First-principles data

Q: What does MS1 give for Rh substituting for Co in SrIrCoSi2 (I-4m2) (1 in 5)?
A: The density of electronic states g(E) within roughly 0.4 eV on either side of the Fermi level is 0.306 states/eV per atom.

Task: estimate the MPB, on r2SCAN with the gap of HSE06 result for dolomite-type BaTi(BO3)2 (R-3).
Answer: lower wavelength bound of a waveguide's anomalous-dispersion regime 714 nm

Task: estimate the r²SCAN result for ZrTi5Ru6 (No. 71).
Answer: shear modulus μ 110 GPa, tensile modulus 283 GPa, Poisson ratio 0.29, theoretical density 8.69 g cm⁻³, bulk modulus −V(∂P/∂V) 221 GPa and elastic anisotropy index Aᵁ 0.41

Task: estimate the r²SCAN result for NaSr3SbO6 (01-12) (No. 167) (a half-occupied layer of NaSr termination above O, from the bulk band edges).
Answer: surface electron affinity (EA) -0.56 eV

Q: What does r2SCAN+rVV10 give for Sc2CF2 (No. 166)?
A: The hole effective mass in the ab plane is 1.4 mₑ.

Q: What does r²SCAN give for SrLa2Sc2O7 (No. 139)?
A: The E_form is -3.65 eV/atom.

Task: estimate the r2SCAN+rVV10 result for LiTl2SbS4 (No. 82).
Answer: n(S 3p) per atom summed over filled states 4.7 and occupied S 3p band centre relative to the VBM -2.12 eV

Q: What does r2SCAN + SOC give for conduction electrons in LaRhC2 (No. 76) (remark: The undoped crystal's own electrons and holes change the coefficient by 10 μV/K or more up to 10²⁰ per cm³ at 300 K, up to 10²¹ at 600 K and up to 10²¹ at 900 K, and the second set's often at heavier doping and lower temperature too. Those values, of which some even have their sign reversed, hang on the gap, and on giving electrons and holes the same relaxation time. r2SCAN can close a real gap. HSE06 gives these bands a gap of 0.19 eV)?
A: The max. power factor/τ (Seebeck magnitude ≥ 100 μV/K, T = 300 K) is 7.0 ×10¹⁰ W/(m K² s).

Q: What does r2SCAN with HSE06 band edges give for interstitial N in Ca4SiN4 (P21/c) (remark: further charges may be stable)?
A: The ZPL position for electron capture by a center of charge 0 is 0.98 eV, the relaxation energy E_rel (electron capture, initial charge 0) is 0.67 eV, the mean energy of the phonons coupled to electron capture by a center of charge 0 is 74 meV, the lower limit on the Huang–Rhys factor for electron capture by a center of charge 0 is 9.1 and the configuration-coordinate crossing-point barrier for electron capture by the 0 charge state is 0.03 eV.

Task: estimate the r²SCAN result for V3Si2 (No. 127).
Answer: EFG tensor eigenvalue Vzz for Si -1.43 ×10²¹ V/m² and EFG asymmetry (Si) 0.15

Q: What does LAK give for GdRh2Si2 (No. 139)?
A: The a is 4.088 Å and the unit-cell parameter c is 10.070 Å.
When it is measured, a = 4.042, c = 9.986 Å (ThCr2Si2-type tetragonal, powder X-ray diffraction).

Task: estimate the r2SCAN with HSE06 band edges result for a substitutional magnesium impurity at the holmium site (Mg_{Ho}) in HoAl3(BO3)4 (holmium aluminum borate) (No. 155) (in the growth limit that most favours this defect) (remark: further charges may be stable).
Answer: E_form at the VBM (q = 0) 1.65 eV and E_form at the VBM (q = -1) 3.03 eV

Q: What does HSE06 give for MgInAlO4 (No. 74)?
A: The E_form is -2.45 eV/atom.

Q: What does r2SCAN+U give for La2MnFeO6 (No. 2)?
A: The shear modulus μ is 58.4 GPa, the tensile modulus is 157 GPa, the Poisson ratio is 0.35, the theoretical density is 6.74 g cm⁻³, the bulk modulus −V(∂P/∂V) is 168 GPa and the elastic anisotropy index Aᵁ is 0.67.

Task: estimate the r²SCAN result for ThPuP2 (No. 166).
Answer: CIE 1976 lightness 64, a* coordinate in CIELAB color space -4, yellowness (b*) -1 and C* 4

Task: estimate the r2SCAN+rVV10 result for C9H10ClF2NPd (No. 2).
Answer: n(C 2p) per atom summed over filled states 2.8, occupied C 2p band centre relative to the VBM -5.24 eV, n(Cl 3p) per atom summed over filled states 5.5, occupied Cl 3p band centre relative to the VBM -2.72 eV, n(F 2p) per atom summed over filled states 5.2 and occupied F 2p band centre relative to the VBM -6.39 eV

Q: What does r²SCAN give for Ba2PdTiO6 (No. 225)?
A: The electron effective mass m* is 0.37 mₑ.

Q: What does HSE06 give for KNaAuSb (No. 38)?
A: The calculated E_gap is 0.91 eV.

Q: What does r²SCAN give for Ca3Ag2Au2 (No. 65)?
A: The bare plasma frequency ωpl is 4.71 eV, the RMS Fermi velocity is 6.67 ×10⁵ m/s, the ρ·λ is 16.9 ×10⁻¹⁶ Ω m², the lowest Drude plasma frequency is 4.42 eV, the largest principal value of ωp is 5.22 eV and the resistivity–mean free path product along the best axis is 13.8 ×10⁻¹⁶ Ω m².

Q: What does r2SCAN+rVV10 give for AgAuAl2Te4 (No. 82)?
A: The energy separation ΔE to the next valence band is 0.12 eV.

Q: What does r²SCAN give for Mg3PdAu2 (No. 123)?
A: The elastic stiffness C11 is 121 GPa, the elastic stiffness C12 is 83.6 GPa, the elastic stiffness C13 is 85.2 GPa, the elastic stiffness C33 is 117 GPa, the elastic stiffness C44 is 59.3 GPa and the elastic stiffness C66 is 57.1 GPa.

Q: What does HSE06 give for FePtCo2Mn8 (Pm)?
A: The calculated E_gap is 0.00 eV.

Task: estimate the HSE06 result for Ca2AgScSe4 (No. 10).
Answer: calculated smallest valence-to-conduction band separation at the same k-point 1.78 eV and calculated fundamental gap including spin–orbit effects 1.29 eV

Task: estimate the PBEsol result for MgGa2Se2S2 (No. 5).
Answer: calculated E_gap 1.54 eV